Computed values

[PET-OMAD-S (machine-learned potential)] rhombohedral Ge₄SeTe₃ (R3m, no. 160): mean linear thermal expansion coefficient at 300 K = 17.20 10⁻⁶/K, mean Grüneisen parameter at 300 K = 1.269, heat capacity at constant pressure at 300 K = 198.32 J/(mol K), entropy at 298.15 K = 345.12 J/(mol K)
[r²SCAN] delafossite CuAlO2 (R-3m): mean linear thermal expansion coefficient at 300 K = 5.903 10⁻⁶/K, mean Grüneisen parameter at 300 K = 1.112, heat capacity at constant pressure at 300 K = 70.28 J/(mol K), entropy at 298.15 K = 63.72 J/(mol K); vs experimental value: linear thermal expansion coefficient 11.2 10⁻⁶/K (delafossite, along a, 298 to 1273 K), standard entropy 16 cal/(mol K) (298 K)
[GGA-PBEsol] hcp calcium (Ca): mean linear thermal expansion coefficient at 300 K = 19.33 10⁻⁶/K, mean Grüneisen parameter at 300 K = 1.020, heat capacity at constant pressure at 300 K = 25.66 J/(mol K), entropy at 298.15 K = 42.65 J/(mol K); vs experimental value: Ca (Fm-3m): heat capacity 25 J/(mol K) (273 to 373 K, mean over range); Ca (fcc (A1), Fm-3m): standard entropy 41.62 J/(mol K) (298 K); Ca (fcc, Fm-3m): Grüneisen parameter 1.14; Ca (α (A1), Fm-3m): linear thermal expansion coefficient 22 10⁻⁶/K (273 to 373 K)
[GGA-PBEsol] zinc blende magnesium sulfide (MgS): mean linear thermal expansion coefficient at 300 K = 4.439 10⁻⁶/K, mean Grüneisen parameter at 300 K = 0.482, heat capacity at constant pressure at 300 K = 43.90 J/(mol K), entropy at 298.15 K = 51.76 J/(mol K); vs experimental value: MgS (Fm-3m): heat capacity 45.6 J/(mol K) (298.15 K, evaluated compilation), standard entropy 50.33 J/(mol K) (298.15 K); MgS (cubic, Fm-3m): linear thermal expansion coefficient 14.6 10⁻⁶/K
[PET-OMAD-S (machine-learned potential)] ScAlRu2 (Fm-3m): mean linear thermal expansion coefficient at 300 K = 8.407 10⁻⁶/K, mean Grüneisen parameter at 300 K = 1.610, heat capacity at constant pressure at 300 K = 92.64 J/(mol K), entropy at 298.15 K = 114.44 J/(mol K)
[r²SCAN] cubic BiCuSn (F4̄3m, no. 216) (remark: doubtful: differences from other cells or methods may come from unequal k-meshes, smearings or other settings): mean linear thermal expansion coefficient at 300 K = 20.94 10⁻⁶/K, mean Grüneisen parameter at 300 K = 2.513, heat capacity at constant pressure at 300 K = 77.16 J/(mol K), entropy at 298.15 K = 149.55 J/(mol K)
[GGA-PBEsol] monoclinic O₃SSi₂ (C2, no. 5): mean linear thermal expansion coefficient at 300 K = 9.815 10⁻⁶/K, mean Grüneisen parameter at 300 K = 0.470, heat capacity at constant pressure at 300 K = 98.94 J/(mol K), entropy at 298.15 K = 101.58 J/(mol K)
[r²SCAN] tetragonal O₈ScV₂Y (I4̄, no. 82): mean linear thermal expansion coefficient at 300 K = 7.055 10⁻⁶/K, mean Grüneisen parameter at 300 K = 1.265, heat capacity at constant pressure at 300 K = 221.3 J/(mol K), entropy at 298.15 K = 207.7 J/(mol K)
[PET-OMAD-S (machine-learned potential)] fcc platinum (Pt): mean linear thermal expansion coefficient at 300 K = 9.483 10⁻⁶/K, mean Grüneisen parameter at 300 K = 2.802, heat capacity at constant pressure at 300 K = 24.75 J/(mol K), entropy at 298.15 K = 40.35 J/(mol K); vs experimental value: linear thermal expansion coefficient 9.1 10⁻⁶/K (298 K, annealed), Grüneisen parameter 2.54 (fcc), heat capacity 25.9 J/(mol K) (fcc, 298 K), standard entropy 9.95 cal/(mol K) (Ag type (fcc), 298 K)
[GGA-PBEsol] SnPb3Te4 (Pm-3m): mean linear thermal expansion coefficient at 300 K = 21.47 10⁻⁶/K, mean Grüneisen parameter at 300 K = 2.400, heat capacity at constant pressure at 300 K = 206.56 J/(mol K), entropy at 298.15 K = 430.96 J/(mol K)
[GGA-PBEsol] HfO2 (P42/nmc): mean linear thermal expansion coefficient at 300 K = 10.21 10⁻⁶/K, thermal expansion coefficient across the c axis at 300 K = 8.667 10⁻⁶/K, thermal expansion coefficient along the c axis at 300 K = 13.31 10⁻⁶/K, mean Grüneisen parameter at 300 K = 2.114, heat capacity at constant pressure at 300 K = 57.90 J/(mol K); vs experimental value: HfO2 (monoclinic, P21/c): linear thermal expansion coefficient 6.1 10⁻⁶/K; HfO2 (phase not stated): linear thermal expansion coefficient 6.45 10⁻⁶/K (293 to 1973 K), linear thermal expansion coefficient 6.5 10⁻⁶/K, heat capacity 60.25 J/(mol K) (298.15 K)
[r²SCAN] PdIn (Pm-3m): mean linear thermal expansion coefficient at 300 K = 18.89 10⁻⁶/K, mean Grüneisen parameter at 300 K = 3.265, heat capacity at constant pressure at 300 K = 51.90 J/(mol K), entropy at 298.15 K = 89.10 J/(mol K)
[GGA-PBEsol] cubic perovskite potassium zinc fluoride (KZnF3): mean linear thermal expansion coefficient at 300 K = 15.55 10⁻⁶/K, mean Grüneisen parameter at 300 K = 1.339, heat capacity at constant pressure at 300 K = 115.05 J/(mol K), entropy at 298.15 K = 150.25 J/(mol K); vs experimental value: linear thermal expansion coefficient 15 10⁻⁶/K (295 K, X-ray diffraction)
[GGA-PBEsol] cubic Al₃Co₂Si (Pn3̄m, no. 224): mean linear thermal expansion coefficient at 300 K = 9.424 10⁻⁶/K, mean Grüneisen parameter at 300 K = 1.490, heat capacity at constant pressure at 300 K = 136.80 J/(mol K), entropy at 298.15 K = 148.62 J/(mol K)
[r²SCAN] beta-rubidium silanide (RbSiH3) (remark: doubtful): mean linear thermal expansion coefficient at 300 K = 56.92 10⁻⁶/K, mean Grüneisen parameter at 300 K = 1.521, heat capacity at constant pressure at 300 K = 79.55 J/(mol K), entropy at 298.15 K = 110.50 J/(mol K)
[r²SCAN] B2 cesium iodide (CsI), at 2 gigapascals: mean linear thermal expansion coefficient at 300 K = 25.42 10⁻⁶/K, mean Grüneisen parameter at 300 K = 1.764, heat capacity at constant pressure at 300 K = 51.48 J/(mol K), entropy at 298.15 K = 112.20 J/(mol K); vs experimental value: CsI (B2, Pm-3m) at ambient pressure: heat capacity 52.6 J/(mol K) (298.15 K); CsI (Pm-3m) at ambient pressure: linear thermal expansion coefficient 48.6 10⁻⁶/K (300 K), Grüneisen parameter 2.01, standard entropy 126 J/(mol K) (298 K)